First-principles data

MgCrP2O7 in P2 | r2SCANh | Eg (r2SCANh): 4.16 eV | r²SCANh direct–fundamental gap difference: 0.00 eV
Co2SiO4 in Pmn21 | r2SCANh | Eg (r2SCANh): 3.54 eV | r²SCANh direct–fundamental gap difference: 0.00 eV
Ba2FeO4 in P21/c | r2SCANh | Eg (r2SCANh): 2.08 eV | r²SCANh direct–fundamental gap difference: 0.00 eV
alpha-Sr2CrO4 in I4/mmm | r2SCANh | Eg (r2SCANh): 1.67 eV | r²SCANh direct–fundamental gap difference: 0.02 eV [measured: Sr2CrO4 (I4/mmm): band gap = 0.3 eV (film, in-plane optical conductivity)]